DFT results

Compound  Symmetry  Case  Functional  Remark  Result  experiment
half-Heusler MgPtSb(110) slab  -  -  DFT-r2SCAN  -  workfunction 4.41 eV  -
KIrF6  R-3  (02-21) surface, ending in F over half a plane of K and F, from the bulk band edges  DFT-r2SCAN  -  surface electron affinity χ 6.47 eV  -
orthorhombic CaNb2O4(100) deposited on cubic BaZrO3(100)  -  -  r2SCAN+rVV10  -  W_sep 0.957 J m-2; smallest cross-interface atomic separation 2.15 Å; dipole potential step across the interface 1.19 eV  -
CoFe5Pt2  I4/mmm  -  DFT-r2SCAN  -  Fermi-level DOS including spin-orbit effects 0.59 per eV per atom; cohesive energy including spin-orbit coupling 4.93 eV per atom  -
Cu  Fm-3m  dilute Mn solute  DFT-r2SCAN  it replaces Cu  solution energy relative to the elemental solute 0.08 eV; solution energy at the solubility limit 0.26 eV; volume change of the host lattice 3.4 Å³ per solute atom; solute magnetic moment 3.9 μ_B  -
La2MgCu4Si3  P-4m2  -  DFT-r2SCAN  -  real dielectric function ε_1(633 nm) 2.4; Im(ε) at 633 nm 14  -
SrLaON  P4/mmm  -  DFT-r2SCAN  -  m* of holes parallel to the (001) plane 0.50 mₑ; hole eff. mass (c direction) 1.8 mₑ  -
rocksalt AgBr  -  -  revPBE  without LO-TO splitting  ω_max(Γ) 52 cm⁻¹  highest zone-centre phonon = 85 cm⁻¹ (25 K, far-infrared reflection)
Ac2H4S2Sr  I4/mmm  -  DFT-HSE06  -  computed E_g 2.24 eV  -
Co2FeMn  P4/mmm  -  DFT-PBEsol  -  a-axis resistivity at room temperature 7.8 μΩ-cm; resistivity parallel to c at room temperature 6.8 μΩ-cm  -
quadruple perovskite Cu3ErFe4O12  -  for T = 300 K  r2SCAN+U  -  cubic anharmonic force as a percentage of the harmonic force at classical thermal displacements 14; 100 × τ_4ph⁻¹/τ_total⁻¹ for heat-carrying modes 13; Wigner coherence term as a percentage of total κ_L 35  -
Sr3GeN3  R-3  -  DFT-r2SCAN  -  computed E_g 0.43 eV  -